Calculated properties

crystal  symmetry  system  method  remark  result  observed
TlCr₃V₂S₈  Cm  -  r²SCAN  -  conduction-band density-of-states effective mass 9.6 m0; effective density of states in the conduction band at 300 K 7.4e+20 per cm³; energy offset of the next same-spin conduction band 0.05 eV; hole effective mass m_h* 2.1 m0; m_h* (DOS) 1.6 m0; effective density of states at the valence band edge at 300 K 5.1e+19 per cm³  -
tetragonal InGaAs₂(100) [zincblende (110)]/cubic gallium antimonide (110) junction  -  -  r²SCAN+rVV10  -  ideal work of separation 1.46 J m⁻²; shortest cross-interface distance d_min 2.46 angstrom; interface dipole energy 0.17 eV  -
CaAg₂GeSe₄  I222  -  r²SCAN with spin–orbit coupling  The undoped crystal's own electrons and holes change the coefficient by 10 μV/K or more up to 10¹⁸ per cm³ at 300 K, up to 10¹⁹ at 600 K and up to 10¹⁹ at 900 K, and the second set's often at heavier doping and lower temperature too. Those values hang on the gap, and on giving electrons and holes the same relaxation time. r2SCAN usually makes a gap too narrow. HSE06 gives these bands a gap of 0.63 eV  S_a (undoped, 300 K) -30 uV/K; S_a (undoped, 600 K) -17 uV/K; S_a (undoped, 900 K) -13 uV/K; intrinsic Seebeck coefficient along the b axis at 300 K -273 uV/K; intrinsic Seebeck coefficient along the b axis at 600 K -197 uV/K; intrinsic Seebeck coefficient along the b axis at 900 K -165 uV/K  -
Ba₂La₂Ag₂SeS₅  Cm  -  PBEsol  -  computed minimum direct band gap 1.144 eV  -
orthorhombic-I ZrO₂  Pbca  -  GW (G₀W₀@r²SCAN)  -  computed energy band gap 5.52 eV  ZrO2 (phase not stated): band gap 6.0 eV (298 K)
B2 CaO  -  -  r²SCAN  without LO-TO splitting  maximum zone-center phonon frequency (no LO-TO splitting) 153 1/cm  CaO (Fm-3m): highest zone-centre phonon 311 cm⁻¹
In₂AlF₅  I4mm  -  r²SCAN+rVV10  -  nearest-neighbour Al–F distance 1.70 angstrom; nearest-neighbour In–F distance 2.56 angstrom  -
rutile TiO2  P42/mnm  -  HSE06  -  computed smallest direct gap 3.44 eV; volumetric mass density 4.29 g/cc; ΔE vs. competing phases 31 meV atom⁻¹  smallest direct gap 3.2 eV (rutile), density 4.26 g/cm³ (rutile, white pigment)
La₆P₂TeS₃  C2/m  -  r²SCAN+rVV10  -  density of states at the Fermi energy 0.40 per eV per atom  -
Y2TaB6  P6/mmm  -  r²SCAN  -  optical dielectric constant (real part, 633 nm) 6.7; imaginary dielectric function ε_2(633 nm) 18  -
AgMgCo₂F₈  Amm2  -  r²SCAN+U  -  energy above the ground-state hull 43 meV atom⁻¹; volumetric mass density 4.57 g/cc  -
ordered Ba₀.₈Sr₀.₂Cl₂  I4/m  -  r²SCAN+rVV10  -  avg. Bader charge (Ba) 1.62 e; avg. Bader charge (Sr) 1.67 e; avg. Bader charge (Cl) -0.82 e  -
double perovskite Sr₂NiWO₆  I4/m  -1% strain applied along the [001] axis  HSEsol  -  total magnetic moment per atom 0.20 μB per atom  -
GaAl2P2As  P3m1  -  r²SCAN  -  lowest zone-center optical phonon frequency (negative if imaginary) 72.06 1/cm; κ_l,avg (300 K) 46.33 W/(m K); in-plane (⊥ c) lattice thermal conductivity at 300 K 51.67 W/(m K); c-axis κ_lat at 300 K 35.64 W/(m K); mean phonon thermal conductivity κ_ph at 300 K, excluding phonon-isotope scattering 47.08 W/(m K)  -
Sc₃Bi₂Se  P6₃/mmc  -  r²SCAN+rVV10  -  E_form -1.15 eV/atom  -
CsRbLiInH6  P3m1  +0.8% biaxial strain in the (0001) plane  HISS+SOC  -  computed minimum direct band gap 3.046 eV  -